Calculated properties

Mg4IrPt3 (space group P4/mmm) by r2SCAN => colour parameter L* 86, a* (CIELAB colour) -1, CIELAB b* (+ yellow, − blue) 6, CIELAB chroma C* 6
hexagonal Ge3 Hf5 (space group P6₃/mcm, no. 193) by r2SCAN => volume per atom 18.9 A^3/atom
CrSn(SO4)2 (space group C2/m) by r2SCAN+U => effective mass of electrons in the [101] direction 1.5 m₀, electron effective mass along b 5.5 m₀, effective electron mass at 8° to the [101̄] direction 9.5 m₀
triclinic H1 Na1 O7 P2 Zn1 (space group P1̄, no. 2) by r2SCAN => volume per atom 10.7 A^3/atom; vs experiment: volume 10.75 Å³/atom (diffraction)
hexagonal Ru2 Sn3 Ti3 (space group P6̄2m, no. 189), 119Sn Mössbauer spectroscopy by r2SCAN => isomer shift at Sn nuclei (CaSnO₃ or SnO₂ standard) 1.74 mm/s, QS(Sn) 1.13 mm/s, EFG V_zz (Sn) -13.0 ×10²¹ V/m², EFG asymmetry (Sn) 0.53
ZnW2O6 (space group Cc) by r2SCAN+U => valence-band hole effective mass at an angle of 26° to a 5.1 m₀, m*_h,b 5.4 m₀, hole effective mass at 26° from the normal to the ab plane 7.2 m₀
trigonal In1 La2 Pd4 Sn1 (space group P3̄m1, no. 164) by r2SCAN => rigidity modulus 32.4 GPa, Young's modulus E 86.7 GPa, ν 0.34, crystallographic density D_x 8.80 g/cm3, bulk modulus 88.2 GPa, elastic anisotropy index Aᵁ 0.08
CoPd8 (space group I4/mmm), (100) surface, ending in half a plane of CoPd2 over 3 Pd by r2SCAN => μ_loc (topmost Co atoms) 2.41 μ_B, μ_loc (topmost Pd atoms) 0.31 μ_B